Measured properties

When Co2B4Mo (Immm, Z = 2, diffraction) is measured, the unit-cell volume is 117 Å³. Researchers measured CeB6 (Pm-3m, 7 atoms per cell, 338 K, diffraction) and found that its unit-cell volume is 71 Å³. Researchers measured CuNi2Sn (D0_3, Fm-3m, Z = 4) and found that its unit-cell volume is 209 Å³. When TaPtSi (Pnma, 12 atoms per cell, powder XRD) is measured, the unit-cell volume is 180 Å³. Researchers measured OsO2F3 (Pc, Z = 4, 133 K, diffraction) and found that its unit-cell volume is 324 Å³. When V3Rh (A15, Pm-3n, Z = 2) is measured, the unit-cell volume is 110 Å³. When Zn(InSe2)2 (I-42m, Z = 2, powder X-ray diffraction) is measured, the unit-cell volume is 372 Å³. Researchers measured VSe (NiAs type, P63/mmc, 4 atoms per cell, 298 K) and found that its unit-cell volume is 69 Å³. Researchers measured Sb4Pb4S11 (Pbam, 38 atoms per cell, diffraction) and found that its unit-cell volume is 950 Å³. Researchers measured BiClO (P4/nmm, Z = 2, single crystal, single-crystal X-ray diffraction) and found that its unit-cell volume is 111 Å³. When YbB12 (Fm-3m, Z = 4, 200 K, diffraction) is measured, the unit-cell volume is 415 Å³. Researchers measured BaEr2NiO5 (Immm, 18 atoms per cell, diffraction) and found that its unit-cell volume is 242 Å³. When La10Ga5Br4 (I4/mcm, Z = 4, diffraction) is measured, the unit-cell volume is 2190 Å³. When InPd (Pm-3m, Z = 1) is measured, the unit-cell volume is 34 Å³. Researchers measured TlBa2CuO5 (P4/mmm, 9 atoms per cell) and found that its unit-cell volume is 142 Å³. When Ta4S9Br8 (I4mm, Z = 2, 295 K, diffraction) is measured, the unit-cell volume is 1140 Å³. Researchers measured C3OF2 (P21/c, Z = 4, 100 K, diffraction) and found that its unit-cell volume is 294 Å³. Researchers measured YbCdNi4 (F-43m, Z = 4) and found that its unit-cell volume is 340 Å³. When BaBi2Nb2O9 (tetragonal Aurivillius (n=2), I4/mmm, 28 atoms per cell, ceramic, 300 K, powder XRD) is measured, the unit-cell volume is 398 Å³. Researchers measured NaNbO3 (R-3, hexagonal axes, Z = 6, powder, Powder X-ray Rietveld refinement) and found that its unit-cell volume is 385 Å³. Researchers measured Y3Os8B6 (Fmmm, Z = 4, single crystal, 295 K, single-crystal X-ray diffraction) and found that its unit-cell volume is 922 Å³. Researchers measured Gd3Sc2Al3O12 (garnet, Ia-3d, 160 atoms per cell) and found that its unit-cell volume is 1900 Å³. Researchers measured BaTe (NaCl type, Fm-3m, 8 atoms per cell) and found that its unit-cell volume is 341 Å³. When Tl3VS4 (cubic, I-43m, Z = 2) is measured, the unit-cell volume is 421 Å³.